Crystal; Symmetry; System; experiment; Functional; Result
WTiGe2; P4mm; -; -; DFT (r2SCAN); "lowest optical-branch frequency at the BZ center (negative for an imaginary mode) 119.1 cm^-1; ρab (phonon-limited, 300 K) 13.71 micro-ohm cm; phonon-limited electrical resistivity ρc at room temperature 50.62 micro-ohm cm; electron-phonon mass enhancement parameter λ 0.416; electronic mean free path at room temperature 6.830 nm"
TiZrMn2O6; R3; -; -; PET-OMat-S (machine-learned potential); lowest optical-branch frequency at the BZ center (negative for an imaginary mode) 145.2 cm^-1
In2ScYN4; I-4m2; -; -; PET-OMat-S (machine-learned potential); lowest optical-branch frequency at the BZ center (negative for an imaginary mode) 128.7 cm^-1
rutile SnO2; -; initially in the rutile phase; thermal conductivity = 30.3 W/(m K) (ceramic, 311 K, 98% SnO2, bulk density 6.62 g/cm3), thermal conductivity = 55 W/(m K) (rutile, in the basal plane), thermal conductivity = 51.4 W/(m K) (tetragonal, single crystal, along c, 298 K, laser flash); DFT-PBEsol; "lowest optical-branch frequency at the BZ center (negative for an imaginary mode) 103.2 cm^-1; isotropic average of the lattice thermal conductivity tensor at room temperature 38.21 W m-1 K-1; κL (⊥ c, 300 K) 31.95 W m-1 K-1; c-axis phonon thermal conductivity κph at room temperature 50.73 W m-1 K-1; isotropic average of the lattice thermal conductivity tensor at room temperature in the absence of isotopic disorder 40.29 W m-1 K-1"
half-Heusler TiCoSb; F-43m; -; thermal conductivity = 19 W/(m K) (polycrystal, 295 K); DFT-PBEsol; "lowest optical-branch frequency at the BZ center (negative for an imaginary mode) 238.3 cm^-1; isotropic average of the lattice thermal conductivity tensor at room temperature 24.73 W m-1 K-1; isotropic average of the lattice thermal conductivity tensor at room temperature in the absence of isotopic disorder 25.31 W m-1 K-1"
Al2Ru3Nb; P-3m1; -; -; DFT-PBEsol; "lowest optical-branch frequency at the BZ center (negative for an imaginary mode) 170.3 cm^-1; ρab (phonon-limited, 300 K) 16.54 micro-ohm cm; phonon-limited electrical resistivity ρc at room temperature 19.48 micro-ohm cm; electron-phonon mass enhancement parameter λ 0.213; electronic mean free path at room temperature 9.580 nm"
Ti2CAs; R-3m; -; -; MACE-MPA-0 (machine-learned potential); lowest optical-branch frequency at the BZ center (negative for an imaginary mode) 171.2 cm^-1
PdFe3Li3O8; R-3m; -; -; PET-OMat-S (machine-learned potential); lowest optical-branch frequency at the BZ center (negative for an imaginary mode) 111.2 cm^-1
alpha-GaCuO2; -; under 5 GPa pressure; -; DFT-PBEsol; "lowest optical-branch frequency at the BZ center (negative for an imaginary mode) 126.5 cm^-1; κL (⊥ c, 300 K) 26.56 W m-1 K-1"
Nb2CSi; P-6m2; -; -; PET-OMAD-S (machine-learned potential); lowest optical-branch frequency at the BZ center (negative for an imaginary mode) 159.1 cm^-1
NbTaSi4; P4/mmm; -; -; rev-vdW-DF2; lowest optical-branch frequency at the BZ center (negative for an imaginary mode) 151.5 cm^-1
B2 PdCu; Pm-3m; +1.2% biaxial strain in the (001) plane; -; SevenNet-0 (machine-learned potential); lowest optical-branch frequency at the BZ center (negative for an imaginary mode) 192.3 cm^-1
fluorite CdF2; Fm-3m; -; thermal conductivity = 4.3 W/(m K) (300 K); DFT-PBEsol; "lowest optical-branch frequency at the BZ center (negative for an imaginary mode) 218.2 cm^-1; isotropic average of the lattice thermal conductivity tensor at room temperature 3.901 W m-1 K-1; isotropic average of the lattice thermal conductivity tensor at room temperature in the absence of isotopic disorder 3.911 W m-1 K-1"
Al4CuRu; I422; -; -; DFT-PBEsol; lowest optical-branch frequency at the BZ center (negative for an imaginary mode) 149.3 cm^-1
4H-SiC; -; biaxially strained by +2.25% in the (0001) plane; -; non-SCC DFTB (tight binding); lowest optical-branch frequency at the BZ center (negative for an imaginary mode) 190.3 cm^-1
AlCuTi2; I4/mmm; -; -; DFT-PBEsol; lowest optical-branch frequency at the BZ center (negative for an imaginary mode) 163.9 cm^-1